Computed values

Formula  Symmetry  measured  Method  Remark  Result
RaNi<sub>2</sub>F<sub>6</sub>  P-31m  -  HSE  -  sizes of the largest moments within atomic spheres (Ni) 1.76 μB
Mn<sub>3</sub>CrO<sub>8</sub>  R-3m  -  HSE  -  sizes of the largest moments within atomic spheres (Mn) 2.70 μB; sizes of the largest moments within atomic spheres (Cr) 1.75 μB
KAg2ZrF8  P-1  -  HSE  -  sizes of the largest moments within atomic spheres (Ag) 0.30 μB; sizes of the largest moments within atomic spheres (F) 0.17 μB
RbCu4Br7  Pmn21  -  HSE  -  sizes of the largest moments within atomic spheres (Cu) 0.35 μB; sizes of the largest moments within atomic spheres (Br) 0.12 μB
AgV2Cl8  C2/m  -  HSE  -  sizes of the largest moments within atomic spheres (V) 1.36 μB
Ce<sub>3</sub>B<sub>2</sub>N<sub>4</sub>  Immm  -  HSE  -  sizes of the largest moments within atomic spheres (Ce) 0.94 μB
PrFeGe2O7  P21/c  -  HSE  4f moments left out  sizes of the largest moments within atomic spheres (Fe) 3.95 μB; sizes of the largest moments within atomic spheres (O) 0.13 μB
LiCo<sub>2</sub>F<sub>6</sub>  P4<sub>2</sub>nm  -  HSE  -  sizes of the largest moments within atomic spheres (Co) 3.19 μB; sizes of the largest moments within atomic spheres (F) 0.12 μB
Rb3Mn2Br4Cl3  Immm  -  HSE  -  sizes of the largest moments within atomic spheres (Mn) 4.46 μB
RbPdRu2O8  C2/m  -  HSE  -  sizes of the largest moments within atomic spheres (Ru) 0.67 μB; sizes of the largest moments within atomic spheres (Pd) 0.52 μB; sizes of the largest moments within atomic spheres (O) 0.23 μB
AgTi<sub>4</sub>Se<sub>8</sub>  R-3m  -  HSE  -  sizes of the largest moments within atomic spheres (Ti) 0.28 μB
C<sub>11</sub>H<sub>15</sub>CuN<sub>3</sub>O<sub>5</sub>  P-1  -  HSE  -  sizes of the largest moments within atomic spheres (Cu) 0.73 μB
ordered Rb<sub>0.5</sub>Na<sub>0.5</sub>CuF<sub>3</sub>  P4/mmm  -  HSE  -  sizes of the largest moments within atomic spheres (Cu) 0.86 μB
Ba<sub>2</sub>Fe<sub>2</sub>O<sub>5</sub>  C2/c  BaFeO2.5 (monoclinic vacancy-ordered perovskite, P21/c): ordered moment 4.2 μB (for Fe, 300 K, neutron powder diffraction)  HSE  -  sizes of the largest moments within atomic spheres (Fe) 3.63 μB; sizes of the largest moments within atomic spheres (O) 0.26 μB
TlNiRu<sub>2</sub>O<sub>8</sub>  C2/m  -  HSE  -  sizes of the largest moments within atomic spheres (Ni) 1.63 μB; sizes of the largest moments within atomic spheres (Ru) 0.60 μB; sizes of the largest moments within atomic spheres (O) 0.17 μB
BaNiCr<sub>2</sub>O<sub>8</sub>  R-3  -  HSE  -  sizes of the largest moments within atomic spheres (Ni) 1.71 μB
KMn2PdBr8  P-1  -  HSE  -  sizes of the largest moments within atomic spheres (Mn) 4.36 μB; sizes of the largest moments within atomic spheres (Pd) 0.50 μB; sizes of the largest moments within atomic spheres (Br) 0.11 μB
CsHgGa<sub>2</sub>Br<sub>8</sub>  R-3  -  HSE  -  sizes of the largest moments within atomic spheres (Hg) 0.41 μB
LiCrGe<sub>2</sub>O<sub>6</sub> pyroxene  -  ordered moment 2.33 μB (for Cr)  HSE  -  sizes of the largest moments within atomic spheres (Cr) 2.42 μB
ordered Zr<sub>0.5</sub>Ti<sub>0.5</sub>Br<sub>3</sub>  P-1  -  HSE  -  sizes of the largest moments within atomic spheres (Ti) 1.38 μB
KRuCl<sub>4</sub>  P-1  -  HSE  -  sizes of the largest moments within atomic spheres (Ru) 0.74 μB
CrTiO<sub>3</sub>(OH)  Pmc2<sub>1</sub>  -  HSE  -  sizes of the largest moments within atomic spheres (Cr) 2.42 μB
Ni2(SeO3)(SeO4)  Cm  -  HSE  -  sizes of the largest moments within atomic spheres (Ni) 1.71 μB
Na3TiF8  Cmcm  -  HSE  -  sizes of the largest moments within atomic spheres (F) 0.48 μB
AgSn(SO4)2  R-3  -  HSE  -  sizes of the largest moments within atomic spheres (Sn) 0.24 μB
Li<sub>4</sub>FePdO<sub>6</sub>  C2  -  HSE  -  sizes of the largest moments within atomic spheres (Fe) 3.37 μB; sizes of the largest moments within atomic spheres (O) 0.11 μB
Cs3Ag2PbCl9  P-3m1  -  HSE  -  sizes of the largest moments within atomic spheres (Ag) 0.22 μB; sizes of the largest moments within atomic spheres (Cl) 0.13 μB
Ca<sub>3</sub>YTi<sub>4</sub>O<sub>12</sub>  Pm  -  HSE  -  sizes of the largest moments within atomic spheres (Ti) 0.19 μB
AgBiF5  C2/c  -  HSE  -  sizes of the largest moments within atomic spheres (Ag) 0.60 μB
CaGe<sub>2</sub>NbO<sub>7</sub>  C2  -  HSE  -  sizes of the largest moments within atomic spheres (Nb) 0.48 μB
LuRhF<sub>7</sub>  P2<sub>1</sub>  -  HSE  -  sizes of the largest moments within atomic spheres (Rh) 0.60 μB
Mg<sub>3</sub>Mn<sub>4</sub>O<sub>7</sub>  Immm  -  HSE  -  sizes of the largest moments within atomic spheres (Mn) 4.21 μB